First-principles data

[DFT (PBEsol)] lithium ruthenium fluoride LiRuF6 (space group P312) (remark: doubtful): hole effective mass mh* harmonically averaged over directions = 5.096 mₑ
[r2SCAN shifted to the HSE06 gap] monoclinic ZnAs2: long-wavelength refractive index = 3.29, high-frequency dielectric constant = 10.8, refractive index at 589 nm = 3.73, long-wavelength refractive-index anisotropy = 0.257, Δn(589 nm) = 0.419, direct-transition absorption onset at α = 1 × 10⁴ cm⁻¹ = 1.03 eV
[r2SCAN meta-GGA] intermetallic NbNiRh (space group Amm2): shear elastic modulus = 63.5 GPa, Young's modulus = 174 GPa, Poisson's ratio = 0.37, calculated density = 10 g/cm^3, K = 227 GPa, universal anisotropy index (5G_V/GR + KV/KR − 6) = 1.9
[r2SCAN meta-GGA] gold manganese germanide Au2MnGe (space group Pmma): N(EF) with SOC = 0.34 per eV per atom
[r2SCAN+rVV10] barium zinc bismuth oxide Ba2Zn2Bi2O (space group P6_3/mmc), at 300 K: ω at 50% κph accumulation = 41 cm-1, ω at 90% κph accumulation = 82 cm-1
[r2SCAN+rVV10] ML ZrNCl/TiS2: unrelaxed work of separation W_sep = 0.224 J m-2, interfacial spacing = 3.30 Å, contact work function = 6.05 eV, change in vacuum level upon adsorption of the 2D material = -0.123 eV
[PET-MAD-S 1.6 (machine-learned potential)] omega-Ti, +2.4% uniaxial strain along [1-100], other dimensions held: energy relative to the unstrained structure = 5.421 meV/atom, tension-positive uniaxial stress = 4.146 GPa
[r2SCAN meta-GGA] intermetallic Pr2Co15Al2 (space group R-3m) (remark: 4f moments left out): volume dependence of the magnetic moment, ∂ln m/∂ln V = 0.74, K = 145 GPa
[r2SCAN+rVV10] copper silicide Cu8Si (space group I4/mmm): enthalpy of formation = 0.0 eV/atom
[r2SCAN+U] yttrium chromium oxide YCr2O6 (space group P-31m): zz component of the O electric-field-gradient tensor in its principal axis system = -1.05 ×10²¹ V/m², asymmetry parameter of the electric field gradient at O = 0.04, magnitude of the O quadrupole coupling constant = 0.653 MHz, max. NQR freq. (O) = 0.196 MHz
[r2SCAN+U] barium molybdenum technetium oxide Ba4Mo2TcO12 (space group R-3m): bulk modulus K = 102 GPa
[r2SCAN meta-GGA] intermetallic SrHg (space group Pm-3m): volume per atom = 31 Å³/atom [lab value: volume 30.93 Å³/atom (diffraction)]
[r2SCAN meta-GGA] intermetallic LaRh2Pt3 (space group Cmmm): enthalpy of formation = -0.7 eV/atom
[r2SCAN+rVV10] KAgTe (space group P63/mmc): distance to the convex hull = 0.0 meV/atom, cohesive energy = 2.94 eV/atom, calculated density = 4.95 g/cm^3, ΔEf with SOC = -0.736 eV/atom
[r2SCAN meta-GGA] La3RuPt2Sn3 (space group P-62m): ε″ (interband, 3 eV) = 15, ε″ (interband, 5 eV) = 8.6
[r2SCAN+rVV10] yttrium platinum telluride Y4PtTe3 (space group Cmmm): nearest-neighbour Y–Pt distance = 2.81 Å, nearest-neighbour Y–Te distance = 3.05 Å
[r2SCAN meta-GGA] Zn2SiO4 phase IV: enthalpy of formation = -2.2 eV/atom [lab value: Zn2SiO4 (willemite, R-3): formation enthalpy -1644 kJ/mol, or -2.434 eV/atom (298 K)]
[r2SCAN+rVV10 with HSE06 band edges] yttrium scandium indium selenide YSc2In3Se6 (space group C2/m), tin atom occupying an indium lattice site, site 2d at 0 0.5 0.5 (remark: further charges may be stable): (+1/−1) transition level above the valence band = 0.22 eV, (+1/−1) transition level below the conduction band = 0.51 eV, (−1/−3) transition level above the valence band = 0.31 eV, (−1/−3) transition level below the conduction band = 0.42 eV
[r2SCAN meta-GGA] Pd2Cu2Au (space group C2/m): volume per atom = 14 Å³/atom
[HSE06 with spin–orbit coupling] Cu9SbAs2S12 (space group I-42m): intrinsic S at room temperature (DOS scattering model) = -730 uV/K, intrinsic S at T = 600 K (DOS scattering model) = -363 uV/K, intrinsic S at T = 900 K (DOS scattering model) = -230 uV/K
[r2SCAN+U] CaEu(CN2)Cl2 (space group Cm): Curie transition temperature = 5.3 K, spin-wave stiffness constant D = 1.5 meV Å², micromagnetic exchange stiffness = 0.03 pJ/m
[r2SCAN meta-GGA] yttrium silver copper oxide Y2AgCuO4 (space group C2/m): volume per atom = 16 Å³/atom
[HSE06 with spin–orbit coupling] high-temperature monoclinic BiPO4, electrons: thermopower at 600 K for a doping level of 1e+18 cm⁻³ = -756 uV/K, thermopower at 600 K for a doping level of 1e+19 cm⁻³ = -558 uV/K, thermopower at 600 K for a doping level of 1e+20 cm⁻³ = -361 uV/K, thermopower at 600 K for a doping level of 1e+21 cm⁻³ = -172 uV/K
[r2SCAN+rVV10] Cu2ZnSnTe2Se2 (space group C2): zz component of the Se electric-field-gradient tensor in its principal axis system = 23.3 ×10²¹ V/m², asymmetry parameter of the electric field gradient at Se = 0.48